CrS<sub>4</sub>Te [P2/m, monoclinic], at 300 kelvin
functional: r2SCAN+rVV10
κ<sub>ph</sub>: 12 W/m·K
isotopically pure lattice thermal conductivity: 13 W/m·K
phonon thermal conductivity for a grain size of 100 nm: 7.1 W/m·K
lattice thermal diffusivity: 6.9 mm²/s
volumetric specific heat at constant volume: 1.78 MJ/(m³ K)
heat-capacity-weighted anharmonic phonon linewidth as a percentage of frequency: 0.98

BaMgO2 [Cmcm], at 300 K
functional: r²SCAN
κ<sub>ph</sub>: 6.8 W/m·K
isotopically pure lattice thermal conductivity: 6.8 W/m·K
phonon thermal conductivity for a grain size of 100 nm: 4.8 W/m·K
lattice thermal diffusivity: 3.1 mm²/s
volumetric specific heat at constant volume: 2.18 MJ/(m³ K)
heat-capacity-weighted anharmonic phonon linewidth as a percentage of frequency: 2.2

Sb2S3 [P-1], at 300 K
functional: r2SCAN+rVV10
κ<sub>ph</sub>: 0.75 W/m·K
isotopically pure lattice thermal conductivity: 0.76 W/m·K
phonon thermal conductivity for a grain size of 100 nm: 0.63 W/m·K
lattice thermal diffusivity: 0.55 mm²/s
volumetric specific heat at constant volume: 1.37 MJ/(m³ K)
heat-capacity-weighted anharmonic phonon linewidth as a percentage of frequency: 2.1
expt.: Sb2S3 (Pnma): thermal conductivity = 1.3 W/(m K) (300 K)

Ca2CoF6 [P21/c], at 300 K
functional: r2SCAN+U
κ<sub>ph</sub>: 2.4 W/m·K
isotopically pure lattice thermal conductivity: 2.4 W/m·K
phonon thermal conductivity for a grain size of 100 nm: 2.0 W/m·K
lattice thermal diffusivity: 0.90 mm²/s
volumetric specific heat at constant volume: 2.62 MJ/(m³ K)
heat-capacity-weighted anharmonic phonon linewidth as a percentage of frequency: 3.9

Gd<sub>2</sub>GeO<sub>5</sub> [C2/c, monoclinic], at 600 kelvin
functional: r²SCAN
κ<sub>ph</sub>: 1.5 W/m·K
isotopically pure lattice thermal conductivity: 1.5 W/m·K
phonon thermal conductivity for a grain size of 100 nm: 1.4 W/m·K
lattice thermal diffusivity: 0.58 mm²/s
volumetric specific heat at constant volume: 2.63 MJ/(m³ K)
heat-capacity-weighted anharmonic phonon linewidth as a percentage of frequency: 5.2

BaIn<sub>6</sub>O<sub>12</sub>Sr<sub>2</sub> [P-6, hexagonal], at 600 kelvin
functional: r²SCAN
κ<sub>ph</sub>: 2.6 W/m·K
isotopically pure lattice thermal conductivity: 2.6 W/m·K
phonon thermal conductivity for a grain size of 100 nm: 2.2 W/m·K
lattice thermal diffusivity: 0.90 mm²/s
volumetric specific heat at constant volume: 2.88 MJ/(m³ K)
heat-capacity-weighted anharmonic phonon linewidth as a percentage of frequency: 5.5

LiN<sub>2</sub>U [I4<sub>1</sub>/amd, tetragonal], at 600 kelvin
functional: r²SCAN
lattice thermal conductivity along the a axis: 4.6 W/m·K
κ<sub>lat</sub> (b axis): 4.6 W/m·K
κ<sub>lat</sub> (c axis): 5.7 W/m·K

BaMoO<sub>6</sub>Pd [P312, trigonal], at 300 kelvin
functional: r²SCAN
κ<sub>ph</sub>: 3.4 W/m·K
isotopically pure lattice thermal conductivity: 3.4 W/m·K
phonon thermal conductivity for a grain size of 100 nm: 2.8 W/m·K
lattice thermal diffusivity: 1.6 mm²/s
volumetric specific heat at constant volume: 2.10 MJ/(m³ K)
heat-capacity-weighted anharmonic phonon linewidth as a percentage of frequency: 2.3

Ca<sub>5</sub>SrTe<sub>6</sub> [C2/m, monoclinic], at 300 kelvin
functional: r2SCAN+rVV10
lattice thermal conductivity along the a axis: 7.1 W/m·K
κ<sub>lat</sub> (b axis): 6.5 W/m·K
κ<sub>lat</sub> (c axis): 7.2 W/m·K

Mg<sub>2</sub>O<sub>4</sub>Sn [Pbam, orthorhombic], at 600 kelvin
functional: r²SCAN
lattice thermal conductivity along the a axis: 4.5 W/m·K
κ<sub>lat</sub> (b axis): 4.3 W/m·K
κ<sub>lat</sub> (c axis): 6.3 W/m·K

LuOI [P4/nmm], at 600 K
functional: r2SCAN+rVV10
lattice thermal conductivity along the a axis: 3.4 W/m·K
κ<sub>lat</sub> (b axis): 3.4 W/m·K

AsGe<sub>2</sub>Hg<sub>2</sub>P<sub>3</sub> [C2, monoclinic], at 300 kelvin
functional: r²SCAN
κ<sub>ph</sub>: 1.9 W/m·K
isotopically pure lattice thermal conductivity: 2.0 W/m·K
phonon thermal conductivity for a grain size of 100 nm: 1.1 W/m·K
lattice thermal diffusivity: 1.2 mm²/s
volumetric specific heat at constant volume: 1.63 MJ/(m³ K)
heat-capacity-weighted anharmonic phonon linewidth as a percentage of frequency: 1.5